Simulation summary

## Mg2ZrO4 (P4122)
HSE06 results
calculated band-gap energy: 6.38 eV

## InGaAl8As4P6 (Pm)
PBEsol+D3(BJ) results
calculated band-gap energy: 1.29 eV

## Hg2Mg5S4Se3 (R3m)
PBEsol results
calculated band-gap energy: 0.33 eV

## 4H-GeC (P63mc), -3% uniaxial strain along [0001]
GW (G0W0@PBEsol) results
calculated band-gap energy: 2.60 eV

## AlB3N2As2 (P-6m2)
HSE06 results
calculated band-gap energy: 0.00 eV

## Cd6SSeTe4 (P3m1)
HISS results
calculated band-gap energy: 0.00 eV

## NaAc3S4 (Pm-3m)
HSE06 results
calculated band-gap energy: 0.00 eV

## YPd2Al (P63/mmc), (0001) plane strained biaxially by -1%
PBEsol results
calculated band-gap energy: 0.00 eV

## LiBaYTe3 (Cmcm)
HSE06 results
calculated band-gap energy: 1.60 eV

## Na3H2At (I4/mmm)
EV93 results
calculated band-gap energy: 3.87 eV

## CsSmGeSe4 (P212121)
r2SCAN0 results
remark: 4f levels left out
calculated band-gap energy: 3.63 eV
expt.: band gap 2.2 eV

## Cu4Zn4Al(100) slab (I4/mmm), slab thickness = 7.8 Å
MS-PBEl results
calculated band-gap energy: 0.00 eV